crystal  space group  experiment  method  result
Rb2UOS3  Immm  -  r2SCAN+rVV10  convex hull distance ΔE_hull 44 meV per atom; cohesive energy 4.69 eV atom⁻¹; ρ_calc 4.63 g/cm3; spin-orbit-corrected formation energy per atom -1.890 eV atom⁻¹
K2Cu3FeF12  P-1  -  r2SCAN+U  magnetisation μ_0M 0.14 T
rhombohedral perovskite lanthanum aluminium oxide  -  refractive index = 2 (single crystal, at 611 nm), electronic permittivity = 4.51 (perovskite, single crystal, FTIR reflectivity with factorized TO-LO fit)  r2SCAN shifted to the HSE06 gap  n_∞ 2.02; high-frequency dielectric constant 4.09; n(589 nm) 2.05; long-wavelength Δn 0.012; Δn(589 nm) 0.012; Abbe no. 46
Lu2Co(SO4)2(TeO3)2  P-1  -  r2SCAN+U  stiffness coefficient c11 137 GPa; stiffness coefficient c12 31.0 GPa; stiffness coefficient c13 39.7 GPa; stiffness coefficient c22 75.4 GPa; stiffness coefficient c23 24.8 GPa; stiffness coefficient c33 61.3 GPa
tricalcium tellurate  R-3  -  r2SCAN  n(Te 5s) per atom summed over filled states 0.7; occupied Te 5s band centre relative to the VBM -8.57 eV; n(Te 5p) per atom summed over filled states 1.2; occupied Te 5p band centre relative to the VBM -4.63 eV; n(O 2p) per atom summed over filled states 5.2; occupied O 2p band centre relative to the VBM -1.68 eV
Tl2ZnSiSe4  I-42m  -  r2SCAN+rVV10  energy offset between the first and second valence bands 0.52 eV
BiInTe2  R3m  -  HSE06 + SOC  S (undoped, 300 K) 13 μV/K; S (undoped, 600 K) 16 μV/K; S (undoped, 900 K) 13 μV/K
selenium hydride  Pbcm  -  r2SCAN+rVV10  nearest-neighbour bond length d(H–Se) 1.48 Å
gallium orthotantalate  Pna21  -  r2SCAN  one-dimensional rms displacement of Ga atoms at 0 K 0.037 Å; one-dimensional rms displacement of Ta atoms at 0 K 0.027 Å; one-dimensional rms displacement of O atoms at 0 K 0.052 Å
Na2CeUTe4  P2/m  -  r2SCAN+rVV10  n(Te 5s) per atom summed over filled states 1.7; occupied Te 5s band centre relative to the VBM -11.04 eV; n(Te 5p) per atom summed over filled states 4.7; occupied Te 5p band centre relative to the VBM -2.64 eV
Rb2CrCl5·H2O  Pnma  -  r2SCAN+U  hole mass parallel to the c-axis 5.9 m_0; m*_h,a 6.7 m_0; hole effective mass along the b axis 46 m_0
Ca3Mg4Ge4  Immm  -  r2SCAN  mean net atomic charge of Ca from Bader analysis 1.36 e; mean net atomic charge of Mg from Bader analysis 1.49 e; mean net atomic charge of Ge from Bader analysis -2.51 e
Ga0.3125Al0.6875As/GaAs heterojunction, coherently strained to (110)-oriented GaAs  -  -  HSE06 + SOC  electron barrier from Ga0.3125Al0.6875As into GaAs -0.252 eV; hole barrier from Ga0.3125Al0.6875As into GaAs -0.393 eV; computed band gap E_g of Ga0.3125Al0.6875As 1.950 eV; computed band gap E_g of GaAs 1.304 eV
LaAuSi  P63/mmc  -  r2SCAN  plasma frequency 2.50 eV; √⟨v_F²⟩ 4.13 ×10⁵ m/s; figure of merit ρ_0λ 36.2 ×10⁻¹⁶ Ω m²; lowest free-carrier plasma energy 1.51 eV; maximum Drude plasma frequency 2.87 eV; ρ × λ (best axis) 28.9 ×10⁻¹⁶ Ω m²
LiMoRuIn  F-43m  -  r2SCAN+rVV10  cell volume per atom 14.9 Å3/atom
MgTaCo2  P4/mmm  -  r2SCAN+rVV10  cell volume per atom 14.2 Å3/atom